Calculated properties

According to r2SCAN+rVV10, a-(SnO$_2$)$_{0.772}$(Ga$_2$O$_3$)$_{0.087}$(ZnO)$_{0.141}$ (remark: a learned potential made the glass) has a vibrational entropy at 300 K of 2.41 k_B per atom and a zero-point energy of 68.2 meV/atom. According to r2SCAN, Nb$_4$Cr$_2$C$_3$P$_3$ [C2/c, #15] has an energy above hull of 65 meV/atom, a cohesive energy of 6.11 eV/atom, a states at Fermi level of 0.38 per eV per atom, an unenhanced Sommerfeld coefficient of 10.8 mJ/(mol K²) and a density of 6.49 g/cm³. According to r2SCAN, calcium acid pyrophosphate (CaH$_2$P$_2$O$_7$) [C2/c, #15] has an isochoric heat capacity (50 K) of 30 J/(mol K), an isochoric heat capacity (100 K) of 72 J/(mol K), an isochoric heat capacity (200 K) of 130 J/(mol K), an isochoric heat capacity (298 K) of 169 J/(mol K), an isochoric heat capacity (600 K) of 234 J/(mol K) and an isochoric heat capacity (1000 K) of 266 J/(mol K). According to r2SCAN, Tm$_5$Ir$_2$ [C2/c, #15] (remark: 4f levels left out) has an energy above hull of 0.0 meV/atom, a states at Fermi level of 0.79 per eV per atom, an unenhanced Sommerfeld coefficient of 13.09 mJ/(mol K²), a density of 11.83 g/cm³ and a formation energy with spin-orbit coupling of -0.812 eV/atom. According to r2SCAN+U+rVV10, CoOBr$_2$ [Immm, #71] has an energy above hull of 350 meV/atom, a states at Fermi level of 0.56 per eV per atom, an unenhanced Sommerfeld coefficient of 5.28 mJ/(mol K²) and a density of 4.79 g/cm³. At the r2SCAN level, Mg$_5$Ir$_6$Si [Immm, #71] shows an energy above hull of 31 meV/atom, a cohesive energy of 5.14 eV/atom, a states at Fermi level of 0.39 per eV per atom, an unenhanced Sommerfeld coefficient of 10.9 mJ/(mol K²), a density of 12.62 g/cm³ and a formation energy with spin-orbit coupling of -0.447 eV/atom. At the r2SCAN level, YbHg$_3$ [P6$_3$/mmc, #194] shows an isochoric heat capacity (50 K) of 78.0 J/(mol K), an isochoric heat capacity (100 K) of 93.6 J/(mol K), an isochoric heat capacity (200 K) of 98.0 J/(mol K), an isochoric heat capacity (298 K) of 99.2 J/(mol K), an isochoric heat capacity (600 K) of 99.6 J/(mol K) and an isochoric heat capacity (1000 K) of 99.6 J/(mol K). According to r2SCAN with the coupling to phonons, hexagonal ScRuSi has a Sommerfeld coefficient γ in r2SCAN, with any correction for spin-orbit coupling of 1.83 mJ/(mol K²). In experiments on ScRuSi (Pnma), the Sommerfeld coefficient is 12.09 mJ/(mol K²) (from 1.8 to 6 K, from the heat capacity, on a polycrystal). At the PET-OMAD-S (machine-learned potential) level, ordered In$_{0.5}$Al$_{0.5}$O [P6$_3$/mmc, #194] shows an entropy at 298.15 K of 37.32 J/(mol K). At the r2SCAN level, Sr$_2$Ni$_{12}$Ge$_7$ [P-6, #174] shows an energy above hull of 69 meV/atom, a cohesive energy of 4.46 eV/atom, a states at Fermi level of 0.63 per eV per atom, an unenhanced Sommerfeld coefficient of 31.3 mJ/(mol K²) and a density of 7.83 g/cm³. At the r2SCAN+U+rVV10 level, Cs$_2$KCoCl$_6$ [Immm, #71] shows an isochoric heat capacity (50 K) of 117 J/(mol K), an isochoric heat capacity (100 K) of 184 J/(mol K), an isochoric heat capacity (200 K) of 227 J/(mol K), an isochoric heat capacity (298 K) of 239 J/(mol K), an isochoric heat capacity (600 K) of 247 J/(mol K) and an isochoric heat capacity (1000 K) of 248 J/(mol K). At the r2SCAN level, Zr4Cu [I4/m] shows an energy above hull of 67 meV/atom, a cohesive energy of 5.34 eV/atom, a states at Fermi level of 1.11 per eV per atom, an unenhanced Sommerfeld coefficient of 13.05 mJ/(mol K²) and a density of 6.83 g/cm³. At the r2SCAN level, Mg$_3$Pd$_7$P$_4$ [C2/m, #12] shows an energy above hull of 64 meV/atom, a cohesive energy of 3.98 eV/atom, a states at Fermi level of 0.42 per eV per atom, an unenhanced Sommerfeld coefficient of 14.0 mJ/(mol K²) and a density of 7.16 g/cm³. According to PBEsol+DMFT, Y$_2$Rh$_6$Al$_3$B [P-6m2, #187] has an electronic heat capacity coefficient γ of 12.46 mJ/(mol K²). According to a learned potential, harmonic, on a structure that the potential relaxed and DFT didn't, BaTiBO$_4$F [P1, #1] has a ratio of the lowest phonon gap's upper edge to its lower (1 if there is no gap) by a learned potential of 1.05, a zero-point energy by a learned potential of 82.5 meV per atom and a vibrational entropy at 298 K by a learned potential of 152.8 J/(mol K). According to PBEsol+DMFT, PtNi$_5$ [P4/mmm, #123] (at the lattice parameters of CoNi$_5$) has an electronic heat capacity coefficient γ of 82.44 mJ/(mol K²).